Compound, Space group, System, Method, Remark, Result, experimental value
Cs2CuVSe4, Fddd, -, HSE06, -, calculated Eg^dir 2.32 eV; calculated band-gap energy (incl. SOC) 1.95 eV, -
Cs3Cr2SnCl9, C2, -, HSE06, -, calculated Eg^dir 2.12 eV; calculated band-gap energy (incl. SOC) 2.12 eV, -
B35 CoSn, -, -, "Meep, on r2SCAN", -, wire-grid PER at 365 nm 33.7 dB; WGP transmittance at 365 nm 64 %, -
CaAg2Ga2, I4/mmm, -, r2SCAN, -, 450 nm reflectance 58 %; 550 nm reflectance 68 %; 633 nm reflectance 69 %; 650 nm reflectance 68 %, -
InGaO3, R-3, "In antisite on the Ga site (InGa), in the growth limit that most favours this defect", r2SCAN with HSE06 band edges, -, formation energy with the Fermi level at midgap 0.37 eV, -
Si5Ge3, P1, -, r2SCAN, -, lowest zone-centre optic mode frequency (negative when imaginary) 119.3 cm-1, -
Au3InSn2, I4/mmm, -, r2SCAN, -, average interband contribution to Im(ε) in the 800–2500 nm range 31, -
Sc5YN6, Pmmm, -, SCAN, -, calculated lowest direct bandgap 0.373 eV, -
ε-In2S3, -, uniaxial strain ε = +1% along [11-20], SCAN0, -, calculated lowest direct bandgap 2.623 eV, "unstrained In2S3 (β, I41/amd): smallest direct gap 2.03 eV (300 K, optical)"
CaCuGa5, P4/mmm, -, r2SCAN, -, spectral width of the hyperbolic regime 0.00 eV; average interband contribution to Im(ε) in the 800–2500 nm range 47, -
CuTiNS, R-3m, pressurized to 8 GPa, r2SCAN, doubtful: the gap is so narrow that the bands may be crossed or inverted, calculated Eg 0.06 eV, -
scheelite-type LiBiF4, -, electrons as charge carriers, r2SCAN+SOC, "The electrons are so heavy that they may hop rather than move in bands, which the calculation assumes", thermopower S with 1e+18 carriers/cm³ at 600 K -811 μV K⁻¹; thermopower S with 1e+19 carriers/cm³ at 600 K -612 μV K⁻¹; thermopower S with 1e+20 carriers/cm³ at 600 K -414 μV K⁻¹; thermopower S with 1e+21 carriers/cm³ at 600 K -213 μV K⁻¹, -
Re3Ta on amorphous SiO2, -, -, r2SCAN with HSE06 band edges, a learned potential made the glass; doubtful, EF − Ev at the interface 4.982 eV, -
m-LaNbO4, -, -, PBEsol, -, calculated Eg^dir 3.81 eV, "band gap 4.35 eV (monoclinic fergusonite, powder, UV-vis diffuse reflectance)"
Ti3PtN, I4/mcm, -, r2SCAN, -, bare intraband plasma frequency ħω_p 2.54 eV; smallest principal Drude plasma energy ħω_p 1.84 eV; lowest plasmon excitation energy 11.78 eV; αs (opaque sample) 46 %; visible transmittance T_vis at a film thickness of 10 nm 27 %; spectral width of the hyperbolic regime 0.00 eV, -
Rh2PtAl, I-4m2, "neutral Al antisite on the Pt site (AlPt), 32-atom supercell, elemental reference states", SCAN+rVV10, -, defect formation energy -1.21 eV, -